With SCAN, we obtain for CdTe (+1.5% biaxial strain parallel to (001)) a harmonic mean of the directional hole effective masses of 0.177 m_0, a strain-induced change in total energy of 2.147 meV per atom and an average in-plane stress (tensile positive) of 0.569 GPa. Experiment gives unstrained CdTe (F-43m) a hole mass of 0.72 mₑ (of the heavy hole). Calculations on AlBN2 [#160] with GGA-PBEsol yield a Hill shear modulus of 141.3 GPa, an isotropic Young's modulus in the Voigt–Reuss–Hill (VRH) scheme of 357.4 GPa, a C11 of 432.9 GPa, a C12 of 174.3 GPa and a C13 of 100.8 GPa.